Mg2Pd3Sb [P-3m1], -1.2% biaxial strain in the (0001) plane by PET-MAD-S 1.6 (machine-learned potential) → volume 16.4 Å³ per atom
BiLa3S2 [P-3m1] by r2SCAN+rVV10 → volume 28.6 Å³ per atom
Ga3O4 [C2/c] by r2SCAN → volume 11.1 Å³ per atom
c-boron monoarsenide, uniaxially strained by -3% along [001] by GFN1-xTB (tight binding) → volume 12.9 Å³ per atom [expt.: unstrained BAs (F-43m): volume 13.63 Å³/atom (diffraction)]
CaSr3N2F2 [R-3m] by PBEsol → volume 17.7 Å³ per atom
Ti2Si3C5 [I-4m2] by MACE-MPA-0 (machine-learned potential) → volume 11.6 Å³ per atom
Ga2S3 (digallium trisulfide) [R-3] by r2SCAN → volume 18.7 Å³ per atom [expt.: Ga2S3 (Cc): volume 21.34 Å³/atom (294 K, diffraction)]
NiNaH3 [Pm-3m] by r2SCAN → volume 7.8 Å³ per atom